DFT results

[DFT (PBEsol)] Ni₄Pt₂FeMn [Pmm2, no. 25]: volume per atom = 12.1 Å3/atom
[r2SCAN+rVV10 with HSE06 band edges] ordered GaSb₀.₂₅As₀.₇₅ [P4̄3m, no. 215], O_As center, in the growth that favours it most: defect formation energy E^f for a mid-gap Fermi level = 2.13 eV
[r2SCAN+rVV10] a-Hf₀.₄₈Y₀.₃₃Si₀.₁₉O₁.₈₄ (remark: a learned potential made the glass): density d = 6.72 g/cc
[MS-PBEl] HfO₂ [Pbcn, no. 60], +0.75% uniaxial strain along [001]: volume per atom = 12.3 Å3/atom; vs measured: unstrained HfO2 (P21/c): volume 11.53 Å³/atom (diffraction)
[r2SCAN + spin-orbit coupling] CdZnSi2As4 [I-4]: ni at 900 K = 1.5e+16 cm⁻³
[r2SCANh] orthorhombic I: volume per atom = 44.5 Å3/atom; vs measured: volume 41.15 Å³/atom (100 K, diffraction)
[r2SCAN+rVV10] Ba2AgZn3Bi4 [P-4m2]: Ba 5d contribution to N(EF) in states per eV per Ba atom = 0.24, Ag 4d contribution to N(EF) in states per eV per Ag atom = 0.014, Zn 3d contribution to N(EF) in states per eV per Zn atom = 0.006, Bi 6s contribution to N(EF) in states per eV per Bi atom = 0.025, Bi 6p contribution to N(EF) in states per eV per Bi atom = 0.31
[DFT (r2SCAN)] NiSbSe [P213]: real part of the relative permittivity at 633 nm = 6.5, optical dielectric constant (imaginary part, 633 nm) = 20